| Crystal | Space group | Case | Theory | Remark | Result | experimental value |
|---|---|---|---|---|---|---|
| RuRh₆Pd | P4/mmm, No. 123 | - | r²SCAN | - | minimum Rh–Rh interatomic distance 2.66 angstrom; NN Ru–Rh separation 2.66 angstrom; NN Rh–Pd separation 2.69 angstrom | - |
| film of LiZn(111) on ferroelectric orthorhombic ZrO₂(100) | - | - | r2SCAN+rVV10 with HSE06 band edges | this method failed a lab check: a barrier's change between two metals on one substrate | n-SBH 0.95 eV; p-SBH 4.55 eV | - |
| SrTiO₃ | P2₁/m, No. 11 | (100) surface plane, 10.8 Å film | r²SCAN | - | conduction band minimum below the vacuum level 1.90 eV | SrTiO3 (perovskite, Pm-3m): surface electron affinity = 4.1 eV (single crystal) |
| YbBO₂(OH) | P2₁/c, No. 14 | - | r²SCAN | - | plasma frequency 0.52 eV; root mean square (RMS) electron velocity on the Fermi surface 1.29 ×10⁵ m/s; product of resistivity and mean free path 452 ×10⁻¹⁶ Ω m²; ħω_p,min 0.49 eV; maximum Drude plasma frequency 0.57 eV; ρ0λ along the best axis 357 ×10⁻¹⁶ Ω m² | - |
| RbLaPo₂ | R-3m, No. 166 | - | r2SCAN+rVV10 | - | rubidium electric field gradient (Vzz) -2.17 ×10²¹ V/m²; (Vxx − Vyy)/Vzz at the Rb site 0.00; magnitude of e²qQ/h at the Rb site 7.01 MHz; Rb NQR frequency ν_NQR (highest line) 3.50 MHz; lanthanum electric field gradient (Vzz) 1.30 ×10²¹ V/m²; (Vxx − Vyy)/Vzz at the La site 0.00 | - |
| orthorhombic GdCrO₃ | - | - | r²SCAN | with a line 95% as strong at 444 cm⁻¹ | ν of the most intense IR absorption 389 cm⁻¹ | - |
| Ba2EuPuO6 | P21/c | - | r²SCAN | - | electron effective mass m* 24.00 m_e | - |
| Y₅SbS₅ | C2/m, No. 12 | - | r2SCAN+rVV10 | - | rigidity modulus 45.7 GPa; elastic modulus (E) 113 GPa; Poisson ratio 0.24; density 4.47 g/cc; bulk modulus 72.5 GPa; universal anisotropy index A^U 1.0 | - |